{"compound": "Sc2Pt4AlGe", "space_group": "Amm2", "method": "r2SCAN", "V/N [Å³ per atom]": 16.5}
{"compound": "Bi6Ti3WO18", "space_group": "P1", "method": "r2SCAN", "V/N [Å³ per atom]": 13.1}
{"compound": "In3AsSb2", "space_group": "P-3m1", "method": "PBEsol", "V/N [Å³ per atom]": 25.9}
{"compound": "niobia", "space_group": "P-1", "expt.": "Nb2O5 (C2/c): volume 11.91 Å³/atom (diffraction)", "method": "r2SCAN", "V/N [Å³ per atom]": 13.7}
{"compound": "NaNpF4", "space_group": "I4_1/amd", "method": "r2SCAN", "V/N [Å³ per atom]": 14.7}
{"compound": "GaPd2Cu", "space_group": "Fm-3m", "method": "PBEsol", "V/N [Å³ per atom]": 13.5}
{"compound": "Cu2GaS3", "space_group": "Cc", "method": "r²SCAN+rVV10", "V/N [Å³ per atom]": 18.0}
{"compound": "Hg2Cd3S4Se", "space_group": "R3m", "method": "r²SCAN+D4", "V/N [Å³ per atom]": 26.0}